Within HSE, monoclinic Sr2MgTeO6 (C2/m) is found to have a total magnetic moment per atom of 0.0 μ_B/atom.

Within r2SCAN+U, tetragonal InMoOF2 (P4/mmm) is found to have a total magnetic moment per atom of 0.0 μ_B/atom.

monoclinic Hg3Ga2S6 (C2) was studied in r²SCAN, where its total magnetic moment per atom equals 0.0 μ_B/atom.

Within HSE, Ba4NiNbO8 (Cmmm) is found to have a total magnetic moment per atom of 0.1 μ_B/atom.

rhombohedral FeCu3 (R-3m) was studied in r²SCAN, where its total magnetic moment per atom equals 0.7 μ_B/atom.

Within PBEsol+SOC, orthorhombic La2Co2NiPtAs4 (C222) is found to have a total magnetic moment per atom of 0.2 μ_B/atom.

cubic CuTe (Fm-3m) was studied in r2SCAN+rVV10, where its total magnetic moment per atom equals 0.0 μ_B/atom.

Within r2SCANh, monoclinic BaIn2O4 (P2_1/c) is found to have a total magnetic moment per atom of 0.0 μ_B/atom.

monoclinic NH4FePO4·H2O (Pc) was studied in r2SCAN+U+rVV10, where its total magnetic moment per atom equals 0.0 μ_B/atom.

monoclinic Cr3AgSe8 (C2/m) (alternating spin-up and spin-down (010) planes) was studied in r²SCAN, where its total magnetic moment per atom equals 0.0 μ_B/atom.

monoclinic Ni2Zn (C2/m) was studied in r²SCAN, where its total magnetic moment per atom equals 0.2 μ_B/atom.

Within r2SCAN+U, monoclinic Al2V4O9 (C2/c) is found to have a total magnetic moment per atom of 0.0 μ_B/atom.

Within r2SCANh, rhombohedral Sr3V2O8 (R-3m) is found to have a total magnetic moment per atom of 0.0 μ_B/atom.

Within r²SCAN, CoNi3Rh3 (P63/m) is found to have a total magnetic moment per atom of 1.1 μ_B/atom.

hexagonal Sc2Be3C3 (P6_3/mmc) was studied in r²SCAN, where its total magnetic moment per atom equals 0.0 μ_B/atom.

tetragonal ScMo2O6 (P4_2/mnm) was studied in HSE (remark: the magnetic order is undecided), where its total magnetic moment per atom equals 0.3 μ_B/atom.

BaUO4 (Pbcm) was studied in r2SCAN+U, where its total magnetic moment per atom equals 0.0 μ_B/atom.

Experimentally, Fe0.25Co0.25Ni0.25Pd0.25 (alloy, Fm-3m) at ambient pressure has a saturation moment per atom of 1.478 μB (magnetization isotherm at 50 K). Within vdW-DF-C09, orthorhombic PdFeCoNi (Pmmm) (P = 3 GPa) (remark: doubtful: the run may have ended in a false, metastable or unconverged electronic or spin state) is found to have a total magnetic moment per atom of 0.4 μ_B/atom.

FeCu2Pt (P4/mmm) was studied in r2SCAN+rVV10, where its total magnetic moment per atom equals 0.9 μ_B/atom.

monoclinic Sr2NiBr6 (P2_1/c) was studied in r2SCAN+U+rVV10, where its total magnetic moment per atom equals 0.0 μ_B/atom.

Within r²SCAN, monoclinic Ca2VWO6 (P2_1/c) is found to have a total magnetic moment per atom of 0.0 μ_B/atom.

K2Cr2TiSe6 (C2/m) was studied in r2SCAN+rVV10, where its total magnetic moment per atom equals 0.5 μ_B/atom.

tetragonal FeCo4In5 (P4/mmm) was studied in r²SCAN (remark: doubtful), where its total magnetic moment per atom equals 0.6 μ_B/atom.

monoclinic LaGe3N5 (P2_1/c) was studied in r²SCAN, where its total magnetic moment per atom equals 0.0 μ_B/atom.

Within r²SCAN, monoclinic MnSi3P3 (P2_1) is found to have a total magnetic moment per atom of 0.3 μ_B/atom.

Li2C2 (Immm) was studied in r²SCAN, where its total magnetic moment per atom equals 0.0 μ_B/atom.

tetragonal YMn2GeSi (I4mm) was studied in r²SCAN, where its total magnetic moment per atom equals 1.0 μ_B/atom.

Within OFR2, tetragonal CeCu2Si2 (I4/mmm) is found to have a total magnetic moment per atom of 0.0 μ_B/atom.

Within r2SCAN+rVV10, monoclinic Y2GeO5 (C2/c) is found to have a total magnetic moment per atom of 0.0 μ_B/atom.

orthorhombic Co3AlCu3 (Imm2) was studied in GGA-PBEsol, where its total magnetic moment per atom equals 0.6 μ_B/atom.

Within r²SCAN, the (100) face of tetragonal LaMnRuP2 (I-4m2) (6.0 Å thick film) is found to have a total magnetic moment per atom of 0.6 μ_B/atom.

FeCo2Ni (P4/mmm) was studied in r²SCAN, where its total magnetic moment per atom equals 1.8 μ_B/atom.